Computed values

According to DFT (r2SCAN), Ti$_8$Zn [I4/mmm, no. 139] has a mean Bader effective charge Q$_B$ of Ti of 0.21 e and a mean Bader effective charge Q$_B$ of Zn of -1.54 e.
According to DFT (r2SCAN), Ba$_5$Pd$_2$Bi [I4/mcm, no. 140] has an absolute value of eQV_zz/h at the bismuth nucleus of 20.6 MHz and a highest Bi NQR frequency of 3.44 MHz.
According to DFT (PBEsol), W$_4$Nb$_3$Mo [Cm, no. 8] has an average DOS within approximately ±0.4 eV of the Fermi level of 0.530 states/eV per atom, a polycrystalline shear modulus in the Voigt-Reuss-Hill approximation of 110.3 GPa, a VRH-averaged elastic modulus E of 290.4 GPa, a largest normal-mode wavenumber at the simulation cell's Brillouin-zone center of 281.1 cm^-1, an excess enthalpy over a mechanical mixture of P21/m WMo and P21/m WNb of -29.73 meV atom⁻¹ and a Voigt-Reuss-Hill Poisson ratio ν$_{VRH}$ of 0.316.
According to rMS-RPBEl, Pt$_2$Al$_3$ [P$\bar{3}$m1, no. 164] (-2.4% uniaxial strain along [0001]) (remark: doubtful) has an elastic strain energy of 8.441 meV atom⁻¹.
According to r²SCAN+rVV10, C$_9$H$_{15}$NO$_2$ [P1, no. 1] has a shear modulus of 4.7 GPa, a tensile modulus of 12.4 GPa, a Poisson's ratio σ of 0.33, a crystal density of 1.27 g/cm3, a hydrostatic bulk modulus of 11.5 GPa and a universal anisotropy of 3.3.
According to r²SCAN+rVV10, Im-3m W(110) on P21212 As2SO6(001) has a d$_{min}$ (film–substrate) of 1.89 Å and a dipole-induced potential shift at the interface of -1.13 eV.
At the r²SCAN+rVV10 level, orthorhombic YF$_3$(010) grown on tetragonal Na$_4$OI$_2$(001) shows a work of interfacial separation of 0.19 J m⁻², a d$_{min}$ (film–substrate) of 3.17 Å and a dipole-induced potential shift at the interface of 0.10 eV.
At the DFT (LDA) level, P (phosphorus) [R$\bar{3}$m, no. 166] (at 2 GPa) shows a lowest zone-centre optic mode frequency (negative when imaginary) of 66.12 cm^-1.
According to DFT (r2SCAN), Al$_3$P$_2$As [C2/m, no. 12] (Immm order) has a volume per atom of 16.7 Å^3/atom.
According to DFT (r2SCAN), RbMgScF$_6$ [Imma, no. 74] has a m$_e$*[010] of 1.8 mₑ, an electron effective mass along the a axis of 3.3 mₑ and a m$_e$* along c of 4.1 mₑ.
At the DFT (r2SCAN) level, RhGe$_2$ [I4/mcm, no. 140] shows a partial DOS of Rh 4d states at E$_F$ per eV and Rh atom of 0.42, a partial DOS of Ge 4s states at E$_F$ per eV and Ge atom of 0.064 and a partial DOS of Ge 4p states at E$_F$ per eV and Ge atom of 0.24.
At the DFT (PBEsol) level, a K$_3$F$_2$Br(100) slab [Immm, no. 71] (10.7 Å film) shows an E$_{surf}$ of 0.29 J m⁻².
According to rev-vdW-DF2, SbCl$_5$ (antimony pentachloride) [P6$_3$/mmc, no. 194] has a net magnetic moment μ of 0.00 μ_B/atom.
At the DFT (r2SCAN) level, CuAuSi [Fmmm, no. 69] shows a V$_{zz}$ at the Cu nucleus of -4.56 ×10²¹ V/m², an EFG asymmetry (Cu) of 0.17, an absolute value of eQV_zz/h at the copper nucleus of 24.3 MHz, a highest Cu NQR frequency of 12.2 MHz and a V$_{zz}$ at the Si nucleus of -1.96 ×10²¹ V/m².
According to r²SCAN shifted to the HSE06 gap, Zn₄KP₃ [#166] has a n$_o$(589 nm) of 3.67 and a refractive index at 589 nm for light polarized along c of 3.35.
At the DFT (r2SCAN) level, Co$_2$RhPt$_3$ [Cmmm, no. 65] shows an absolute local spin moment on Rh including SOC of 0.95 μ_B, an absolute local spin moment on Pt including SOC of 0.41 μ_B and a total spin moment (SOC included) of 6.32 μB per formula unit.
According to DFT (r2SCAN), Mn$_2$Co$_2$Al$_7$ [C2/m, no. 12] has a volume per atom of 13.6 Å^3/atom.
At the hybrid DFT (HSE06) level, Cl substituting for S (site 3 of 3) in Hg5ZnS3Se3 [P3m1] (1 in 9) (remark: doubtful) shows an energy of substitution of -0.06 eV.
According to DFT (r2SCAN), calcite-type aluminum orthoborate has a hydrostatic bulk modulus of 221 GPa. Measurements on it find a bulk modulus of 207.2 GPa (synchrotron powder XRD in a diamond anvil cell at room temperature).
At the r²SCAN+rVV10 level, BaSrSeF$_2$ [P4mm, no. 99] shows a d$_{NN}$(Sr–F) of 2.37 Å, a d$_{NN}$(Ba–F) of 2.84 Å and a d$_{NN}$(Sr–Se) of 2.97 Å.
According to DFT (r2SCAN), Y$_2$Au$_2$In [P4/mbm, no. 127] has a V$_{zz}$ at the Y nucleus of 5.08 ×10²¹ V/m², an EFG asymmetry (Y) of 0.82, a V$_{zz}$ at the In nucleus of 6.94 ×10²¹ V/m², an EFG asymmetry (In) of 0.00, an absolute value of eQV_zz/h at the indium nucleus of 130 MHz and a highest In NQR frequency of 21.6 MHz.
According to HSE06 + spin-orbit coupling, holes in Ag3(SeO4)F [P-43m] has a maximum PF/τ at 300 K of 14 ×10¹⁰ W/(m K² s), a maximum PF/τ at 600 K of 39 ×10¹⁰ W/(m K² s) and a maximum PF/τ at 900 K of 52 ×10¹⁰ W/(m K² s).
According to r²SCAN+rVV10, TlAgBiBr$_6$ [P$\bar{3}$1c, no. 163] has a reflectivity for light of wavelength 450 nm of 18 %, a reflectivity for light of wavelength 550 nm of 16 %, a reflectivity for light of wavelength 633 nm of 15 % and a reflectivity for light of wavelength 650 nm of 14 %.
At the DFT (r2SCAN) level, CuRu$_2$(P$_2$O$_7$)$_2$ [P$\bar{1}$, no. 2] shows a net magnetic moment μ of 0.14 μ_B/atom.
According to DFT (r2SCAN), LaY$_4$Sc [C2/m, no. 12] has an incompressibility of 36 GPa.
At the DD-RSH-CAM level, Vac$_\text{O}$ in NaPrO$_2$ [I4$_1$/amd, no. 141] (remark: further charges may be stable; 4f levels left out) shows a transition level ε(+2/+1) measured from the VBM of 3.72 eV, a transition level ε(+2/+1) measured down from the CBM of 2.58 eV, a transition level ε(+1/0) measured from the VBM of 4.88 eV and a transition level ε(+1/0) measured down from the CBM of 1.42 eV.
At the r²SCAN+D3(BJ) level, Ba$_4$Sb$_3$AsO$_{14}$ [C2/m, no. 12] shows a hole conductivity effective mass (directional harmonic mean) of 1.554 mₑ.
At the hybrid DFT (HSE06) level, AlScCu₂Se₄ [I-42m] ((001) in-plane biaxial strain of +1.5%) shows a computed lowest direct bandgap of 2.418 eV, an elastic strain energy of 2.257 meV atom⁻¹ and an avg. in-plane stress (+ = tension) of 1.031 GPa.
According to DFT (PBEsol), KTa3S6 [P-62m] has a shear modulus of 24 GPa and a tensile modulus of 61 GPa.
According to HSE06 + spin-orbit coupling, electrons in BiMgVO5 [P21/c] has a thermoelectric power (TEP) at 600 K with doping of 1e+18 per cubic centimetre of -767 uV/K, a thermoelectric power (TEP) at 600 K with doping of 1e+19 per cubic centimetre of -569 uV/K, a thermoelectric power (TEP) at 600 K with doping of 1e+20 per cubic centimetre of -370 uV/K and a thermoelectric power (TEP) at 600 K with doping of 1e+21 per cubic centimetre of -169 uV/K.
At the PBEsol+DMFT at 600 K with a fixed double counting level, Ta$_2$W$_3$Mo$_2$ [R$\bar{3}$m, no. 166] shows a share of the density of states projected onto magnetic ions at the poorer gap edge in dynamical mean-field theory (0 if there is no gap or a wide band sets it) of 0.00 %.
According to DFT (r2SCAN), K$_2$MgP [P4/nmm, no. 129] has an incompressibility of 9 GPa.